DFT results

PET-OMAD-S (machine-learned potential) predicts that LuN (lutetium mononitride) (Fm3̄m, No. 225) has an average linear thermal expansion coefficient at 300 K of 19.49 ppm/°C, a mean Gruneisen parameter ⟨γ⟩ (300 K) of 3.316, a C_p(300 K) of 43.86 J/(mol K) and a standard entropy at 298.15 K of 49.18 J/(mol K).

PET-OMAD-S (machine-learned potential) predicts that Na₅Li₃Te₄ (P4̄3m, No. 215) has an average linear thermal expansion coefficient at 300 K of 28.23 ppm/°C, a mean Gruneisen parameter ⟨γ⟩ (300 K) of 1.298, a C_p(300 K) of 295.3 J/(mol K) and a standard entropy at 298.15 K of 465.5 J/(mol K).

PBEsol predicts that B2 ScRu (Pm3̄m, No. 221) has an average linear thermal expansion coefficient at 300 K of 8.962 ppm/°C, a mean Gruneisen parameter ⟨γ⟩ (300 K) of 1.687, a C_p(300 K) of 48.56 J/(mol K) and a standard entropy at 298.15 K of 63.58 J/(mol K).

PBEsol predicts that oldhamite (calcium sulphide) (CaS) has an average linear thermal expansion coefficient at 300 K of 13.43 ppm/°C, a mean Gruneisen parameter ⟨γ⟩ (300 K) of 1.459, a C_p(300 K) of 46.78 J/(mol K) and a standard entropy at 298.15 K of 55.70 J/(mol K). In the lab, it shows a linear thermal expansion coefficient of 17 10⁻⁶/K (rock salt, 298 K), a heat capacity of 47.4 J/(mol K) (300 K) and a standard entropy of 13.5 cal/(mol K) (crystalline solid, 298.15 K, low-temperature calorimetry).

PET-OMAD-S (machine-learned potential) predicts that rock-salt zinc(II) oxide (ZnO) (Fm3̄m, No. 225) has an average linear thermal expansion coefficient at 300 K of 18.03 ppm/°C, a mean Gruneisen parameter ⟨γ⟩ (300 K) of 2.594, a C_p(300 K) of 45.06 J/(mol K) and a standard entropy at 298.15 K of 48.40 J/(mol K). As measured, ZnO (Fm-3m) has a linear thermal expansion coefficient of 15.9 10⁻⁶/K (nanostructure, 298 K, X-ray powder diffraction). As measured, ZnO (hexagonal, P63mc) has a standard entropy of 44 J/(mol K). As measured, ZnO (zincite, P63mc) has a Grüneisen parameter of 0.814 (298 K) and a heat capacity of 40.25 J/(mol K) (298 K).

PET-OMAD-S (machine-learned potential) gives Hf₄CN₃ (Pm3̄m, No. 221) an average linear thermal expansion coefficient at 300 K of 6.144 ppm/°C, a mean Gruneisen parameter ⟨γ⟩ (300 K) of 1.727, a C_p(300 K) of 156.24 J/(mol K) and a standard entropy at 298.15 K of 170.48 J/(mol K).

PET-OMAD-S (machine-learned potential) gives CuPt (P4/mmm) an average linear thermal expansion coefficient at 300 K of 13.81 ppm/°C, a mean Gruneisen parameter ⟨γ⟩ (300 K) of 2.720, a C_p(300 K) of 49.34 J/(mol K) and a standard entropy at 298.15 K of 73.94 J/(mol K).

PET-OMAD-S (machine-learned potential) gives AlGa₃P₄ (P4̄3m, No. 215) an average linear thermal expansion coefficient at 300 K of 4.321 ppm/°C, a mean Gruneisen parameter ⟨γ⟩ (300 K) of 0.580, a C_p(300 K) of 173.52 J/(mol K) and a standard entropy at 298.15 K of 205.44 J/(mol K).